Calculated properties

Ba2NbO(PO4)2F in P21 | r²SCAN | longitudinal piezoelectric e constant maximised over direction 0.06 C m⁻² | piezoelectric coefficient d33 maximized over crystal orientation 1.0 pC/N | maximum shear piezoelectric charge constant 1.5 pC/N | hydrostatic piezoelectric strain coefficient (magnitude) 0.2 pC/N | highest longitudinal piezoelectric coefficient g 11.5 mV m/N | highest electromechanical coupling constant K² (thickness mode) 0.0 %
Sm2UN4 in Pbam, orthorhombic | r²SCAN | energy separation between the two highest valence bands 0.17 eV
B-Ta2O5 in C2/c, monoclinic, (100) in-plane biaxial strain of +1% | BEEF-vdW (remark: doubtful) | effective mass of electrons 1.42 m_e
Ba2Nb15O32 in R-3, rhombohedral | r²SCAN (remark: may be too low, without LO-TO splitting) | maximum phonon wavenumber 787 cm^-1
Y2IrSi in Amm2, orthorhombic, +1% [001] uniaxial strain | HSE06 | cell volume per atom 22.0 A^3/atom
CaRh2P2 in P-3m1, trigonal | r²SCAN | ε2^inter(0.5 eV) 29 | ε2^inter(0.75 eV) 20 | ε2^inter(1 eV) 21 | ε2^inter(1.25 eV) 6.3 | ε2^inter(1.5 eV) 7.3 | ε2^inter(2 eV) 13
CoNi2Sn4 in C2/m, monoclinic | r²SCAN | density of states at the Fermi level with spin-orbit coupling 0.50 per eV per atom
Y2In3Si in Pmm2, orthorhombic | r²SCAN | unscreened free-electron (Drude) plasma energy 3.77 eV | lowest principal unscreened plasma frequency 3.58 eV | ħω of the lowest plasmon 13.09 eV | −ε′/ε″ (633 nm) 0.07 | solar absorptance of an opaque sample 41 % | luminous transmittance T_lum for a 10 nm thin film 20 %
Sc8C3NSe3 in R-3m, rhombohedral | r²SCAN | perceptual lightness L* 65 | CIE a* 0.00 | yellowness (b*) -1 | C*ab 1
Ti3Co2Ir in P4/mmm, tetragonal | r²SCAN | worst-axis ρ0λ 31.8 ×10⁻¹⁶ Ω m² | spin polarisation of the current 32 %
V2O3 in Iba2, orthorhombic, (011) slab, terminated by VO2 over V2O2, from the bulk band edges | r²SCAN+U | conduction band minimum below the vacuum level 3.41 eV
HfTiO4 in P-42_1m, tetragonal, (001) in-plane biaxial strain of +1.6% | vdW-DF2 | calculated smallest valence-to-conduction band gap at the same k-point 2.454 eV
Ba2CoF6 in Cmce, orthorhombic | r²SCAN+U | net magnetic moment μ 0.33 μB per atom
Bi2RhS4Cl in C2/m | r²SCAN+rVV10 | effective mass of electrons at an angle of 13° to [101] 0.26 m_e | electron mass parallel to the b-axis 0.46 m_e | effective mass of electrons at an angle of 3° to [10−1] 0.48 m_e
PbTi2O5 in Pmmn, orthorhombic | r²SCAN | occupation n_6s per Pb atom 1.9 | barycentre of the filled part of the Pb 6s band referenced to the valence band edge Ev -5.11 eV | occupation n_6p per Pb atom 0.8 | barycentre of the filled part of the Pb 6p band referenced to the valence band edge Ev -3.36 eV | occupation n_3d per Ti atom 2.0 | barycentre of the filled part of the Ti 3d band referenced to the valence band edge Ev -3.22 eV
U2Os2Zn in Immm | r²SCAN | perceptual lightness L* 79 | CIE a* 0.00 | yellowness (b*) 1 | C*ab 1
rhombohedral CsGeI3, using the r2SCAN-rVV10 relaxed structure | LC-ωPBE | calculated energy gap 4.85 eV [expt.: band gap = 1.51 eV (20 K, band-edge photoluminescence peak)]
a-Zn0.51Al0.35Ga0.07Mg0.07O1.21 | r²SCAN+rVV10 (remark: a learned potential made the glass) | high-frequency dielectric constant 3.35 | total static dielectric constant 10.8
C4H18N2O9P2Zn in P-1, triclinic | r²SCAN+rVV10 | ⟨V_Bader⟩(N) 10.7 Å3 | ⟨V_Bader⟩(H) 4.1 Å3 | ⟨V_Bader⟩(Zn) 10.9 Å3 | ⟨V_Bader⟩(C) 8.7 Å3 | ⟨V_Bader⟩(P) 2.8 Å3 | ⟨V_Bader⟩(O) 17.2 Å3
Ge3SiO8 in P3221 | r²SCAN | net magnetic moment μ 0.00 μB per atom
Ba2TeCl2 in P-3m1, trigonal | HSE06 | calculated direct band gap 4.02 eV
BeMg2Te3 in Cmc21 | r²SCAN | directionally averaged hole effective mass (harmonic mean) 0.430 m_e | optical transition energy (median) 5.550 eV
CoSc7I12 in R-3, rhombohedral | r²SCAN+rVV10 | occupation n_3d per Co atom 7.8 | barycentre of the filled part of the Co 3d band referenced to the valence band edge Ev -1.83 eV | occupation n_3d per Sc atom 1.8 | barycentre of the filled part of the Sc 3d band referenced to the valence band edge Ev -2.25 eV | occupation n_5p per I atom 5.4 | barycentre of the filled part of the I 5p band referenced to the valence band edge Ev -3.87 eV
AgZrF5 in Immm, orthorhombic, mobile holes (h⁺) | r²SCAN with spin–orbit coupling | Seebeck coefficient (1e+18 cm⁻³ doping, 900 K) 824 μV/K | Seebeck coefficient (1e+19 cm⁻³ doping, 900 K) 626 μV/K | Seebeck coefficient (1e+20 cm⁻³ doping, 900 K) 427 μV/K | Seebeck coefficient (1e+21 cm⁻³ doping, 900 K) 226 μV/K
MgCdSe2 in Cm, monoclinic | r²SCAN+rVV10 | single-crystal elastic constant C44 20.7 GPa | single-crystal elastic constant C55 16.7 GPa | single-crystal elastic constant C66 11.5 GPa | single-crystal elastic constant C15 2.5 GPa | single-crystal elastic constant C25 5.6 GPa | single-crystal elastic constant C35 -8.4 GPa
GdZn3O4 in P21/m | r²SCAN | heat of formation -2.10 eV/atom
AgCuSc2O4 in P-6m2, hexagonal | r²SCAN | shear elastic modulus 43.0 GPa | tensile modulus 117 GPa | lateral contraction ratio ν 0.36 | ρ 5.10 g cm⁻³ | bulk modulus under hydrostatic loading 137 GPa | universal anisotropy 5.3
La3Y3Zn3AlIn2 in Imm2, orthorhombic | MACE-MPA-0 (machine-learned potential) | cell volume per atom 26.4 A^3/atom
MgSc3Au2 in P4/mmm, tetragonal, (110) slab, film thickness 9.7 Å | r²SCAN | mean distance to the closest neighbouring atom 2.835 Å | vertical distance between the film's topmost and bottommost nuclei 7.516 Å | shortest interatomic contact 2.739 Å
Hf2Ni2Ir4B in I4/mmm, tetragonal | r²SCAN | shear elastic modulus 111 GPa | tensile modulus 292 GPa | lateral contraction ratio ν 0.31 | ρ 16.8 g cm⁻³ | bulk modulus under hydrostatic loading 261 GPa | universal anisotropy 0.13
Ta3Ti2CN4 in P-6m2, hexagonal, at the lattice parameters of Ta3V2CN4 | r²SCAN | D(E) averaged from about 0.2 eV below to about 0.2 eV above EF 0.306 states/eV per atom | spin polarization P close to the Fermi level 43.72 % | largest atomic spin magnetic moment 0.409 μ_B
Cs2Pu(PO4)2 in P-3m1, trigonal | r²SCAN+U | ⟨V_Bader⟩(Cs) 37.0 Å3 | ⟨V_Bader⟩(Pu) 16.6 Å3 | ⟨V_Bader⟩(P) 2.8 Å3 | ⟨V_Bader⟩(O) 18.0 Å3